| Compound | Symmetry | Case | Theory | Formation energy [eV per atom] | observed |
|---|---|---|---|---|---|
| VFeSb | F-43m | - | PET-OMat-S+D3(BJ) (machine-learned potential) | -0.2 | - |
| CsCl-type ScCu | - | - | DFT-PBEsol | -0.3 | - |
| ordered Cd0.5Zn0.5Cl2 | P2/c, no. 13 | - | r2SCAN+rVV10 | -1.4 | - |
| CsCo2TaSe6 | Cm, no. 8 | spin-unpolarized | DFT-r2SCAN | -0.7 | - |
| scheelite-type PbWO4 | I41/a | - | rSCAN | -2.1 | formation enthalpy = -1121 kJ/mol (298 K, Kubaschewski's thermochemical tables) |
| Ra2MgMoO6 | Fm-3m, no. 225 | - | r2SCAN+rVV10 | -2.9 | - |
| TaTeSe | P6_3mc, no. 186 | - | r2SCAN+D4 | -0.7 | - |
| Ca2ScSbO6 | R3, no. 146 | - | DFT-r2SCAN | -2.9 | - |